DFT results

rhombohedral PbSc2GeO6 (space group R3), on the lattice of PbSc2SnO6 | MACE-MPA-0 (machine-learned potential) | lowest optical phonon at the zone centre (negative if imaginary) 59.44 cm⁻¹
orthorhombic Cd2SnZn2Te5 (space group Imm2) | DFT (r2SCAN) | lowest optical phonon at the zone centre (negative if imaginary) 21.99 cm⁻¹ | mean electronic relative permittivity 8.637 | long-wavelength refractive index (mean over directions) 2.939
monoclinic Pb5S2SeTe2 (space group C2/m) | MACE-MPA-0 (machine-learned potential) | lowest optical phonon at the zone centre (negative if imaginary) -25.54 cm⁻¹
monoclinic Mg2CaI6 (space group C2/m) | HSE06+D3 | lowest optical phonon at the zone centre (negative if imaginary) 34.51 cm⁻¹
rhombohedral LuAgSSe (space group R-3m), -1.5% biaxial strain in the (11-20) plane | DFT (r2SCAN) | lowest optical phonon at the zone centre (negative if imaginary) 46.91 cm⁻¹ | mean electronic relative permittivity 7.603 | long-wavelength refractive index (mean over directions) 2.757
damiaoite (PtIn2), +3% shear strain between [110] and [001] | DFT (PBEsol) | lowest optical phonon at the zone centre (negative if imaginary) 134.8 cm⁻¹
rhombohedral NaSbTe2 (space group R-3m) | DFT (r2SCAN) | lowest optical phonon at the zone centre (negative if imaginary) 60.56 cm⁻¹ | lattice thermal conductivity along the c axis at 300 K 0.652 W/(m K) [lab value: NaSbTe2 (alloy, Fm-3m): thermal conductivity 0.75 W/(m K) (300 K)]
cubic RhPdCuAl (space group F-43m), +3% biaxial strain in the (111) plane, other dimensions held | PET-OMAD-S (machine-learned potential) | lowest optical phonon at the zone centre (negative if imaginary) 143.3 cm⁻¹
tetragonal CS2 (space group P42/mnm), at 4 GPa | DFT-LDA | lowest optical phonon at the zone centre (negative if imaginary) 91.46 cm⁻¹
rhombohedral Hg5Se2Te3 (space group R3m), +1.5% uniaxial strain along [1-100] | DFT (r2SCAN) | lowest optical phonon at the zone centre (negative if imaginary) 15.13 cm⁻¹
WMoIrCo (space group Pmmm), +1.2% biaxial strain in the (001) plane | HISS | lowest optical phonon at the zone centre (negative if imaginary) 121.6 cm⁻¹
monoclinic CaZnP (space group C2/m), +3% uniaxial strain along [010], other dimensions held | hybrid DFT (HSE06) | lowest optical phonon at the zone centre (negative if imaginary) 121.3 cm⁻¹
tetragonal PdPtNi2 (space group P4/mmm), on the lattice of FePtNi2 | DFT (PBEsol) | lowest optical phonon at the zone centre (negative if imaginary) 136.7 cm⁻¹
tetragonal Rb2Ca2SbBi (space group P4mm) | HISS+SOC | lowest optical phonon at the zone centre (negative if imaginary) 41.42 cm⁻¹
BaRh2Sb2 (space group I4/mmm) | DFT (PBEsol) | lowest optical phonon at the zone centre (negative if imaginary) 81.74 cm⁻¹
monoclinic K2GeBr4 (space group C2/m), +1% biaxial strain in the (001) plane | DFT (PBEsol) | lowest optical phonon at the zone centre (negative if imaginary) -34.02 cm⁻¹ | mean electronic relative permittivity 4.044 | long-wavelength refractive index (mean over directions) 2.011